Simulation summary

Task: estimate the DFT-PBEsol result for L12 TaRh₃.
Answer: lattice parameter along the a axis 3.846 Å
In the lab, it shows a = 3.86 Å (L1_2).

Q: What does DFT (r2SCAN) give for Pt2NiSi3 [R3m] (-3% biaxial strain in the (11-20) plane)?
A: The lattice parameter along the a axis is 3.736 Å, the c-axis length is 21.68 Å, the density ρ is 9.790 g/cc, the mean NN distance is 2.368 Å, the shortest Pt–X distance (X in the first shell) is 2.332 Å and the longest Pt bond length in the first coordination shell is 2.682 Å.

Task: estimate the DFT (r2SCAN) result for a cadmium-for-niobium substitution in A15 Nb₃Ge [Pm-3n] (site fraction 1/24).
Answer: lattice parameter along the a axis 5.153 Å, mean dopant–neighbour distance over the 14 closest atoms 3.052 Å and relative change in volume per atom 0.543 %

Q: What does DFT-PBEsol give for In₆AlP₆Sb [R3m]?
A: The lattice parameter along the a axis is 4.173 Å, the c-axis length is 71.93 Å, the density ρ is 4.701 g/cc and the mean NN distance is 2.528 Å.

Q: What does r2SCAN+D3(BJ) give for a tellurium-for-selenium substitution (site 8 of 9) in VPt₄SSe₉ [P3m1] (site fraction 1/27)?
A: The lattice parameter along the a axis is 3.697 Å, the c-axis length is 26.52 Å, the mean dopant–neighbour distance over the 3 closest atoms is 2.619 Å and the relative change in volume per atom is 1.201 %.

Q: What does DFT (r2SCAN) give for In₂Ga₂AlP₅ [Imm2]?
A: The lattice parameter along the a axis is 3.978 Å, the b-axis length is 19.91 Å, the c-axis length is 5.644 Å, the density ρ is 4.092 g/cc, the mean NN distance is 2.401 Å and the average distance d_avg from P to the 4 nearest atoms is 2.442 Å.

Task: estimate the DFT (r2SCAN) result for ordered Sr₀.₃₇₅Ca₀.₆₂₅ [Cmmm].
Answer: lattice parameter along the a axis 11.46 Å, b-axis length 11.52 Å and c-axis length 5.811 Å

Task: estimate the DFT (r2SCAN) result for AlB2-type YB₂.
Answer: lattice parameter along the a axis 3.301 Å, c-axis length 3.863 Å, density ρ 5.036 g/cc, mean NN distance 2.175 Å and average distance d_avg from Y to the 12 nearest atoms 2.713 Å
Experiment gives YB2 (P6/mmm) a = 3.3 Å (AlB2 type) and a density of 5.07 g/cm³ (AlB2 type, calculated from lattice constants, X-ray density).

Q: What does DFT (r2SCAN) give for a silver-for-platinum substitution in Pt₂Sn₃ [P6₃/mmc] (dopant: Ag, 25%)?
A: The lattice parameter along the a axis is 4.422 Å, the c-axis length is 13.19 Å, the mean dopant–neighbour distance over the 8 closest atoms is 2.909 Å and the relative change in volume per atom is 3.420 %.

Q: What does hybrid DFT (HSE06) give for monticellite (CaMgSiO₄)?
A: The lattice parameter along the a axis is 11.130 Å, the b-axis length is 6.365 Å and the c-axis length is 4.817 Å.
In the lab, it shows a = 11.105, b = 6.381, c = 4.821 Å (diffraction, on the paper's own axes).

Task: estimate the hybrid DFT (HSE06) result for rock-salt ZnO [Fm-3m].
Answer: lattice parameter along the a axis 4.274 Å, density ρ 6.921 g/cc, mean NN distance 2.137 Å, shortest O–X distance (X in the first shell) 2.137 Å and longest O bond length in the first coordination shell 2.137 Å
In experiments on it, a = 4.28 Å (rock salt, high-pressure allotrope) and the density is 6.91 g/cm³ (rock salt).

Q: What does DFT-PBE give for K₂CuIn₃Se₆ [C2/c]?
A: The lattice parameter along the a axis is 11.714 Å, the b-axis length is 11.732 Å, the c-axis length is 21.876 Å and the β angle is 97.84 °.